Cu2O [Pn-3m]
functional: PBEsol
volume: 12.6 Å³/atom
lab value: volume 12.97 Å³/atom (diffraction)

ZrTi3H4 [Fmmm]
functional: r2SCAN
volume: 10.7 Å³/atom

NaLiMnS2 [P3m1]
functional: r²SCAN+rVV10
volume: 18.6 Å³/atom

Hf2Rh4GaSb [P4/mmm]
functional: r2SCAN
volume: 16.0 Å³/atom

HfNiGe [F-43m]
functional: LDA
volume: 15.7 Å³/atom

Na2LiPr3Cl12 [P1]
functional: r²SCAN+rVV10
volume: 23.1 Å³/atom

BN [F-43m], +2% biaxial strain parallel to (110)
functional: PBEsol
volume: 6.1 Å³/atom
lab value: unstrained BN (F-43m): volume 5.91 Å³/atom (diffraction)

Cr2Re2Mn [I4/mmm]
functional: PBE
volume: 13.1 Å³/atom

BaInS2Cl [Pmc2_1]
functional: r²SCAN+rVV10
volume: 27.6 Å³/atom

galena (PbS), +1.5% biaxial strain parallel to (001)
functional: r2SCAN
volume: 27.4 Å³/atom
lab value: unstrained PbS (Fm-3m): volume 25.86 Å³/atom (120 K, diffraction)

CdTa2O6 [Cc]
functional: r2SCAN
volume: 12.8 Å³/atom

LuAuGe [P6_3mc]
functional: MACE-MPA-0 (machine-learned potential)
volume: 20.2 Å³/atom
lab value: volume 19.68 Å³/atom (diffraction)

Na4BaSbP [R3m]
functional: r2SCAN
volume: 28.5 Å³/atom

Co2GeSe3 [P2_1]
functional: r2SCAN
volume: 15.9 Å³/atom

Ag2PdCl6 [P-31m]
functional: r2SCAN
volume: 22.0 Å³/atom

AlPSe4 [I-4]
functional: PET-OMat-S (machine-learned potential)
volume: 27.9 Å³/atom

LuCu2Si2 [I4/mmm]
functional: PET-MAD-S 1.6 (machine-learned potential)
volume: 15.0 Å³/atom

B1 ZnO
functional: PBEsol
volume: 9.7 Å³/atom
lab value: ZnO (P63mc): volume 11.80 Å³/atom (diffraction)

AlB2-type TiB2
functional: PET-MAD-S 1.6 (machine-learned potential)
volume: 8.5 Å³/atom
lab value: volume 8.55 Å³/atom (diffraction)

B2 ScAg [Pm-3m]
functional: AM05
volume: 19.3 Å³/atom
lab value: volume 19.86 Å³/atom (diffraction)

Na2MgNi3O8 [C2/m]
functional: r²SCAN+U
volume: 10.9 Å³/atom

ordered Ga0.5Al0.5N [R-3m], -0.8% axial strain in the [0001] direction
functional: PET-MAD-S 1.6 (machine-learned potential)
volume: 8.7 Å³/atom

WC-type NbN, at 1.5 GPa
functional: AM05
volume: 10.5 Å³/atom
lab value: NbN (P-6m2) at ambient pressure: volume 10.44 Å³/atom (diffraction)

LiCrMoCl7 [Pc]
functional: r2SCAN
volume: 27.3 Å³/atom

ε-TiH2 [I4/mmm], at 7.5 GPa
functional: PBEsol
volume: 6.6 Å³/atom
lab value: TiH2 (I4/mmm) at ambient pressure: volume 7.25 Å³/atom (diffraction)

LaCuAsH [P3m1]
functional: r2SCAN
volume: 16.6 Å³/atom

KBaLaI6 [P-31c]
functional: r2SCAN
volume: 52.3 Å³/atom

ZrCo2Si2 [Fmmm]
functional: PBEsol
volume: 13.2 Å³/atom

NaN3 [P4/mbm]
functional: r2SCAN
volume: 13.0 Å³/atom

BiRuTcO6 [P312]
functional: r2SCAN
volume: 12.8 Å³/atom

Hf3InN [Cmcm]
functional: r²SCAN+rVV10
volume: 17.5 Å³/atom

HgSe6Br2 [C2/m]
functional: optB86b-vdW
volume: 27.2 Å³/atom